Calculated properties

r2SCAN gives AlGa2Rh [Cmcm] a mean Bader charge (Rh) of -1.81 e, a mean Bader charge (Ga) of 0.11 e and a mean Bader charge (Al) of 1.59 e.
r2SCAN+rVV10 gives At2Pb3Te2 [C2/m] a field gradient Vzz (Te) of -6.93 ×10²¹ V/m², a field gradient's asymmetry (Te) of 0.08, a field gradient Vzz (At) of 28.3 ×10²¹ V/m² and a field gradient's asymmetry (At) of 0.53.
r2SCAN with HSE06 band edges predicts that O substituting for N in C2CaN2S2 [C2/c] has a zero phonon line (hole capture at charge 0) of 2.40 eV.
r2SCAN gives the 193Ir Mössbauer spectrum of Cs3NaIrO4 [C2/c] an isomer shift against Ir metal (Ir) of 1.78 mm/s.
r2SCAN gives Fe5Pd5Pt2 [C2/m] a resistivity times mean free path along worst axis of 15.2 ×10⁻¹⁶ Ω m² and a spin polarisation of current of 73 %.
rev-vdW-DF2 predicts that Se4Sn3Te2 [P-3m1] (remark: doubtful: it relaxed to a cell whose proportions differ from the given one's by over 8%) has a lowest optical phonon at the zone centre (negative if imaginary) of 18.45 cm⁻¹.
r2SCAN with HSE06 band edges gives Al vacancy in chalcopyrite GaAlAs2 [I-42d] (in the growth that favours it most) (remark: further charges may be stable) a formation energy with Fermi level in mid gap of 2.35 eV.
r2SCAN gives MgCu2-type Fe2Pr a net moment without 4f moments of 4.07 μB per formula unit, a magnetisation without 4f moments of 0.88 T and a spin polarisation at Fermi level percent without 4f moments of -70.
HSE06+D3(BJ) gives ordered In0.5Ga0.5S0.75Se0.25 [R3m] (ε_biax = +2% in the (0001) plane, all other strains zero) a lowest optical phonon at the zone centre (negative if imaginary) of 22.29 cm⁻¹.
r2SCAN+U gives CoTa2O6 [P42/mnm] an energy above hull of 0.0 meV/atom, a density of 8.31 g/cm³ and a formation energy with spin-orbit coupling of -2.811 eV/atom.
r2SCAN predicts that Hf11NiO24 [P2] has a bulk modulus of 180 GPa.
r2SCAN+U shifted to the HSE06 gap gives AgCl8K2U [P2/m] a refractive index at long wavelengths of 1.71, an electronic permittivity of 2.91, a refractive index at 589 nm of 2.06, a birefringence at long wavelengths of 0.097, a birefringence at 589 nm of 0.922 and an onset of direct absorption at 1 per μm of 2.07 eV.
r2SCAN+rVV10 predicts that C6H12Ga4O18P6 [P-1] has an electron mass (at 27° from [011]) of 0.65 m_e, an electron mass (at 29° from a) of 0.80 m_e and an electron mass (at 18° from [1−11]) of 1.1 m_e.
r2SCAN+rVV10 predicts that C21H13N3O2 [P-1] has an electrons per atom (filled shells, C 2p) of 2.7, a band centre from the valence band top (filled shells, C 2p) of -5.03 eV, an electrons per atom (filled shells, H 1s) of 0.7, a band centre from the valence band top (filled shells, H 1s) of -5.85 eV, an electrons per atom (filled shells, O 2p) of 4.6 and a band centre from the valence band top (filled shells, O 2p) of -3.45 eV.
PET-MAD-S 1.6 (machine-learned potential) predicts that MgPb3Se2Te2 [R3m] (with the lattice vectors of Pb3CdSe2Te2) has a lowest optical phonon at the zone centre (negative if imaginary) of 32.93 cm⁻¹.
r2SCAN+U predicts that CaMnO2 [R-3m] has a largest spin moment within a sphere of 4.31 μB.
PBEsol gives Ga2GePd2 [P-3m1] a bulk modulus of 126 GPa.
HSE06 with spin–orbit coupling gives the AlxGa1−xSb (x = 0.1875)/In0.6875Al0.125Ga0.1875As heterojunction, coherently strained to (001)-oriented AlAs0.125Sb0.875 an electron barrier from the first layer into the second of -0.859 eV, a hole barrier from the first layer into the second of 0.468 eV, a computed first layer's gap of 0.805 eV and a computed second layer's gap of 0.414 eV.
r2SCAN predicts that anosovite-type N5Ta3 (uniaxial [100] strain of -3%) has a volume of 13 Å³ per atom. In the lab, unstrained N5Ta3 (Cmcm) shows a volume of 12.82 Å³/atom (diffraction).
r2SCAN+U predicts that Li2Mn2O12S3 [C2/c] has a field gradient Vzz (Li) of -0.064 ×10²¹ V/m², a field gradient's asymmetry (Li) of 1, a quadrupole coupling size (Li) of 0.062 MHz, a highest NQR line (Li) of 0.036 MHz, a field gradient Vzz (Mn) of -1.61 ×10²¹ V/m² and a field gradient's asymmetry (Mn) of 0.79.
r2SCAN gives Rh3Ru2 [C2/m] a bulk modulus of 303 GPa.
r2SCAN gives orthorhombic N4Zr3 a mean electron effective mass of 1.52 electron masses.
r2SCAN+U gives Ca5CoO6 [C2/m] a vibrational free energy (50 K) of 54 meV/atom, a vibrational free energy (100 K) of 53 meV/atom, a vibrational free energy (200 K) of 44 meV/atom, a vibrational free energy (298 K) of 27 meV/atom, a vibrational free energy (600 K) of -66 meV/atom and a vibrational free energy (1000 K) of -245 meV/atom.
r2SCAN gives neutral antisite Cu on the Sc sublattice (site 1 of 4) in Cu2PdSc8 [C2/m] (supercell of 33 atoms) a mean outward shift of the defect site's first shell of neighbours of -0.063 Å and a largest shift of a host atom of 0.225 Å.
r2SCAN+rVV10 predicts that Ge3ScTe6 [P21/m] has an exfoliation energy of 24.8 meV/Å² and an exfoliation energy without the dispersion term of 7.94 meV/Å².
r2SCAN+U gives Ba2CuO7Si2 [C2/c] a volume of 15 Å³ per atom. In experiments on Ba2CuO7Si2 (P-421m), the volume is 15.19 Å³/atom (diffraction).
r2SCAN shifted to the HSE06 gap predicts that Li6NpO6 [R-3m] has a refractive index at long wavelengths of 1.78, an electronic permittivity of 3.16, a refractive index at 589 nm of 1.81, a birefringence at long wavelengths of 0.071, a birefringence at 589 nm of 0.076 and a Abbe number of 33.
HSE06 predicts that BaCd3Zn [I4mm] (with the lattice vectors of BaZnIn3) (remark: without LO-TO splitting) has a highest zone-center phonon frequency of 128 cm⁻¹.
r2SCAN predicts that CuPd14Sc [P4/mmm] has a states at the Fermi level per eV per atom of its element (Sc 3d) of 0.10, a states at the Fermi level per eV per atom of its element (Pd 4d) of 1.23 and a states at the Fermi level per eV per atom of its element (Cu 3d) of 0.19.
r2SCAN predicts that Au7In2Sb2Sn [C2/m] has a states at the Fermi level of 0.31 per eV per atom.
r2SCAN+U gives Sr2FePtO6 [P21/c] a rms displacement at 298 K (Pt, a) of 0.050 Å, a rms displacement at 298 K (Pt, b) of 0.051 Å, a rms displacement at 298 K (Pt, c) of 0.050 Å, a rms displacement at 298 K (O, a) of 0.090 Å, a rms displacement at 298 K (O, b) of 0.095 Å and a rms displacement at 298 K (O, c) of 0.090 Å.
PBEsol gives GdKNaO5Ta [P4/nmm] a formation energy of -2.8 eV per atom.